DFT results

r2SCAN+U gives MnReF6 (space group No. 148) a largest atomic moment of 4.25 μB and a magnetisation of 0.21 T. r2SCAN predicts that CrMnGaC (space group P63mc) has a largest atomic moment of 2.76 μB, a magnetisation of 0.00 T, a size of the spin polarisation at Fermi level of 0.0 % and a lead of parallel spins over the best other order of -5 meV per magnetic atom. r2SCAN gives LiMn2P (space group No. 216) a largest atomic moment of 3.36 μB, a magnetisation of 0.51 T and a size of the spin polarisation at Fermi level of 100 %. r2SCAN gives Zr3Bi (space group No. 221) a largest atomic moment of 0.11 μB, a magnetisation of 0.06 T, a size of the spin polarisation at Fermi level of 1 % and a lead of parallel spins over the best other order of 0.5 meV per magnetic atom. HSE06 gives cubic CsFeO2 a largest atomic moment of 3.69 μB, a magnetisation of 0.00 T and a lead of parallel spins over the best other order of -378 meV per magnetic atom. Measurements on CsFeO2 (Pbca) find an ordered moment of 3.9 μB (for Fe, neutron powder diffraction). r2SCAN+U predicts that LiMn3O4 (space group C2/m) has a largest atomic moment of 4.20 μB, a magnetisation of 0.07 T, a size of the spin polarisation at Fermi level of 2 % and a lead of parallel spins over the best other order of -39 meV per magnetic atom. r2SCAN gives UIr2Si2 (space group I4/mmm) a largest atomic moment of 2.30 μB, a magnetisation of 0.00 T, a size of the spin polarisation at Fermi level of 0.0 % and a lead of parallel spins over the best other order of -129 meV per magnetic atom. Measurements on UIr2Si2 (P4/nmm) find an ordered moment of 0.1 μB (for U, neutron diffraction). r2SCAN+U+rVV10 gives Cs6Fe2Cl7F5 (space group No. 123) a largest atomic moment of 4.06 μB and a magnetisation of 0.00 T. r2SCAN+U predicts that LiV4O8 (space group Pm) has a largest atomic moment of 1.41 μB, a magnetisation of 0.43 T and a lead of parallel spins over the best other order of 4 meV per magnetic atom. r2SCAN+U gives Mn2VO5 (space group No. 9) a largest atomic moment of 3.38 μB, a magnetisation of 1.27 T and a lead of parallel spins over the best other order of 26 meV per magnetic atom. r2SCAN predicts that CeCd3As3 (space group No. 194) has a largest atomic moment of 1.03 μB. r2SCAN+rVV10 gives Cr2S2BrCl (space group No. 156) a largest atomic moment of 2.81 μB, a magnetisation of 0.57 T and a lead of parallel spins over the best other order of 0.0 meV per magnetic atom. r2SCAN+D4 gives ZrCl2 (space group No. 12) a largest atomic moment of 0.23 μB, a magnetisation of 0.03 T, a size of the spin polarisation at Fermi level of 77 % and a lead of parallel spins over the best other order of 8.2 meV per magnetic atom. r2SCAN+rVV10 predicts that LaFe2Ge2 (space group No. 139) has a largest atomic moment of 2.84 μB, a magnetisation of 0.70 T, a size of the spin polarisation at Fermi level of 39 % and a lead of parallel spins over the best other order of 15 meV per magnetic atom. r2SCAN predicts that Co2B2O5 (space group No. 5) has a largest atomic moment of 2.40 μB, a magnetisation of 0.00 T and a lead of parallel spins over the best other order of -31 meV per magnetic atom. r2SCAN+U+rVV10 gives RbVWBr6 (space group No. 156) a largest atomic moment of 2.51 μB, a magnetisation of 0.00 T and a lead of parallel spins over the best other order of -144 meV per magnetic atom. r2SCAN gives CrRuAs (space group No. 62) a largest atomic moment of 3.28 μB, a magnetisation of 0.00 T, a size of the spin polarisation at Fermi level of 0.0 % and a lead of parallel spins over the best other order of -228.6 meV per magnetic atom. r2SCAN predicts that RbKFe2S4 (space group No. 115) has a largest atomic moment of 3.43 μB, a magnetisation of 0.00 T and a lead of parallel spins over the best other order of -452 meV per magnetic atom. r2SCAN gives LaEuAl2O6 (space group No. 44) a largest atomic moment of 6.05 μB, a magnetisation of 0.66 T, a size of the spin polarisation at Fermi level of 100 % and a lead of parallel spins over the best other order of 7 meV per magnetic atom. r2SCAN predicts that MoCrCN (space group No. 160) has a largest atomic moment of 2.17 μB, a magnetisation of 0.00 T, a size of the spin polarisation at Fermi level of 0.0 % and a lead of parallel spins over the best other order of -85 meV per magnetic atom. r2SCAN+U gives Cs7Fe2F11 (space group No. 139) a largest atomic moment of 3.45 μB, a magnetisation of 0.00 T and a lead of parallel spins over the best other order of -6 meV per magnetic atom. r2SCAN+U gives FePdF5 (space group No. 12) a largest atomic moment of 3.95 μB and a magnetisation of 0.33 T. r2SCAN gives Pb2Fe5O9 (space group No. 164) a largest atomic moment of 3.67 μB, a magnetisation of 0.00 T, a size of the spin polarisation at Fermi level of 0.0 % and a lead of parallel spins over the best other order of -198 meV per magnetic atom. PBE predicts that TiV2Al (space group No. 225) has a largest atomic moment of 1.65 μB, a magnetisation of 0.00 T, a size of the spin polarisation at Fermi level of 0.0 % and a lead of parallel spins over the best other order of -135 meV per magnetic atom.